[r²SCAN+U] Ra₂FeTaO₆ (space group #123): ρ_calc = 8.93 g/cm³, energy relative to competing phases = 29 meV/atom
[GGA-PBE] Ho3NbO7 (space group Cm): ρ_calc = 7.88 g/cm³, energy relative to competing phases = 33 meV/atom
[r²SCAN] URu₃B₂ (space group #191): E_form = -0.53 eV/atom
[r²SCAN] Sc2Co3Al (space group P63/mmc): ρ_calc = 5.56 g/cm³, energy relative to competing phases = -6 meV/atom, E_coh = 4.69 eV/atom, total density of states (TDOS) at EF = 0.71 per eV per atom
[r²SCAN] CsKAu₂ (space group #225): ρ_calc = 6.68 g/cm³, energy relative to competing phases = 51 meV/atom, E_coh = 2.40 eV/atom
[LDA] AgHgBiS₃ (space group #9): effective mass of electrons = 0.40 m_0
[r²SCAN] KMgBi (space group #129): computed smallest direct gap = 0.962 eV; vs measured: band gap 0.02 eV (single crystal, 5.2 K, scanning tunnelling spectroscopy)
[DD-r²SCANH with spin-orbit coupling] RbTlBaCr₂O₈ (space group #160): DD-r²SCANH direct–fundamental gap difference Eg,dir − Eg = 0.06 eV
[r²SCAN] Ra₂AcBiO₆ (space group #12): ρ_calc = 8.94 g/cm³, energy relative to competing phases = -76 meV/atom, E_coh = 5.06 eV/atom
[r²SCAN] LaRu₂Ga₃ (space group #191): E_form = -0.53 eV/atom
[vdW-DF-cx] Zr₂AsTe₂ (space group #166): magnetic moment per atom = 0.00 μB/atom
[PET-MAD (on structures that it relaxed, not DFT)] La₃Ni₇B₂ (space group #166), (0001)-oriented surface: energy barrier for dissociating gaseous N₂ on the surface from a machine learning force field (MLFF), with structures optimised by the same model = 0.00 eV, MLIP activation barrier Ea for dissociation of adsorbed N₂ at MLIP-optimized geometries = 1.12 eV
[GW (G0W0@PBE)] KSnSb (space group #186): computed bandgap = 0.67 eV; vs measured: optical gap 0.54 eV (from a Tauc plot for an indirect gap, at an unstated temperature, by diffuse reflectance)
[GGA-PBEsol] TiHfCP (space group P4/mmm): min. optical phonon freq. at Γ (imag. as negative) = -62.39 cm⁻¹
[HSE] BiInO₃ (space group #62): computed min. direct gap = 3.79 eV, computed energy gap including spin-orbit interaction = 3.37 eV, ρ_calc = 9.04 g/cm³, energy relative to competing phases = 59 meV/atom
[r²SCAN] LiIn₅Se₈ (space group #111): optical dielectric constant calculated with r2SCAN = 6.38
[GGA-PBE] rocksalt RbCl (space group #225), at 2 GPa: Poisson's ratio (Voigt–Reuss–Hill average) = 0.330, speed of sound (longitudinal, polycrystalline) = 3.468 km/s, transverse wave speed cT in a polycrystalline solid = 1.746 km/s, Debye temperature from elastic wave velocities = 180.3 K; vs measured: RbCl (Fm-3m) at ambient pressure: longitudinal speed of sound 3.07 km/s (298 K), Debye temperature 165 K (calorimetric, limit T to 0 K); RbCl (rock salt, Fm-3m) at ambient pressure: Poisson's ratio 0.297 (295 K, Hill average from single-crystal stiffnesses, ultrasonic pulse), transverse speed of sound 1.643 km/s (295 K, Hill average from single-crystal stiffnesses, ultrasonic pulse)
[GGA-PBEsol] GaInP2 (space group P-4m2): min. optical phonon freq. at Γ (imag. as negative) = 57.56 cm⁻¹, Tr(κL)/3 at 300 K = 32.73 W m⁻¹ K⁻¹, lattice contribution to the thermal conductivity normal to the c axis at 300 K = 37.07 W m⁻¹ K⁻¹, phonon thermal conductivity along the c-axis at 300 K = 24.04 W m⁻¹ K⁻¹, isotopically pure lattice thermal conductivity κ_pure at 300 K, averaged over x, y and z = 33.64 W m⁻¹ K⁻¹
[LDA] MoTe₂, 2D sheet, -0.5% biaxial strain in its plane: hole effective mass (harmonic mean over directions) = 0.694 m_0, strain energy Es = 0.655 meV/atom, avg. in-plane σ2D (tension > 0) = -0.597 N/m
[r²SCAN] CuSiO3 (space group Pmma): ρ_calc = 3.98 g/cm³, energy relative to competing phases = 51 meV/atom, E_coh = 5.48 eV/atom
[r²SCAN] Y₃Ru₃SiAs₂ (space group #189): ρ_calc = 7.68 g/cm³, E_coh = 5.71 eV/atom, total density of states (TDOS) at EF = 0.211 per eV per atom
[r²SCAN] SrBPO₅ (space group #152): E_form = -2.91 eV/atom
[GGA-PBE] α-AlAsO₄: ρ_calc = 3.16 g/cm³, energy relative to competing phases = 5 meV/atom, E_coh = 5.12 eV/atom; vs measured: density 3.359 g/cm³ (trigonal)
[WC] zinc-blende ZnSe (space group F-43m): computed smallest direct gap = 1.206 eV; vs measured: band gap 2.6 eV (300 K)